First-principles data

r2SCAN with spin–orbit coupling gives Co2In5Sr [Immm, no. 71] a mL(Co) with spins along the a direction of 0.095 μB. r2SCAN+rVV10 gives Cs2LaCeS4 [P2/m] an on-site magnetic moment m_Ce of 1.00 μB. HSE06 predicts that C22H20N2O8 [P-1, no. 2] has a calculated direct gap Eg^dir of 4.18 eV and a calculated band gap with SOC of 4.12 eV. PBEsol gives Ag10AuPt [Fmmm, no. 69] a lowest optical phonon frequency at Γ (imaginary shown as negative) of 47.36 cm-1. WC gives MgCdTe2 [Amm2] a volume per atom of 33.8 A^3/atom. r2SCAN+rVV10 predicts that CH7N7O4 [P-1, no. 2] has a nitrogen 2p occupation number per atom of 3.2 and a band center ε_2p − E_VBM of occupied N states of -5.04 eV. HSE06 predicts that PdPtSn [P63/mmc, no. 194] has a calculated band-gap energy of 0.00 eV. r2SCAN+rVV10 predicts that Rb2Se6UY2 [C2/m, no. 12] has a density of states effective mass for electrons of 7.6 m0, a CB effective density of states at 300 K of 5.2e+20 per cm³, an energy distance to the next-lowest conduction band with the same spin orientation of 0.03 eV, a mh of 9.5 m0, a hole density-of-states effective mass of 8.6 m0 and a Nv at 300 K of 6.3e+20 per cm³. r2SCAN+rVV10 with HSE06 band edges predicts that the hydrogen interstitial (H(i)) in hafnium(IV) sulfide [P63/mmc, no. 194] (growth conditions most conducive to defect formation) has a charge-state +1 formation energy (EF at the VB maximum) of -0.21 eV, a charge-state 0 formation energy (EF at the VB maximum) of 1.64 eV and a charge-state -1 formation energy (EF at the VB maximum) of 3.52 eV. OFR2 gives Au2Ba [P6/mmm, no. 191] a volume per atom of 27.4 A^3/atom. Measurements on Au2Ba (P6/mmm) find a volume of 27.44 Å³/atom (diffraction). r2SCAN gives CaBi2O4 [Pnma] a hull distance of 114 meV atom⁻¹, a cohesive energy of 4.33 eV/atom, a calculated density of 8.20 g/cc and a spin-orbit-corrected formation energy per atom of -1.632 eV/atom. r2SCAN predicts that Mn2BiSb [P4mm] has a calculated density of 6.35 g/cc, an energy relative to competing phases of 278 meV atom⁻¹, a cohesive energy of 2.68 eV/atom and a DOS at the Fermi level of 0.38 per eV per atom. r2SCAN predicts that VPt2 on top of GaN (10-10) has an interfacial energy σ of 1.95 J/m². GW (G0W0@r2SCAN) predicts that Al3GaN4 [Cm, no. 8] has a calculated direct gap Eg^dir of 5.50 eV, a renormalisation factor Z at the valence-band maximum of 0.80, a quasi-particle pole strength at the conduction band bottom of 0.83, a calculated band gap with SOC of 5.50 eV and a calculated SOC-corrected minimum direct gap of 5.50 eV. Measurements on Al0.75Ga0.25N (alloy, wurtzite, P63mc) find a band gap of 5.25 eV (film, 300 K, deep-UV photoluminescence). r2SCAN+rVV10 with HSE06 band edges predicts that a fluorine substitutional on selenium (FSe) in BaCuScSeTe2 [Cmcm, no. 63] (growth conditions most conducive to defect formation) (remark: further charges may be stable) has a defect formation energy at mid-gap of 1.72 eV. r2SCAN+rVV10 predicts that Br8In3Na3Pb [R-3m, no. 166] has a hull distance of 53 meV atom⁻¹, a cohesive energy of 2.93 eV/atom, a calculated density of 4.32 g/cc and a spin-orbit-corrected formation energy per atom of -1.153 eV/atom.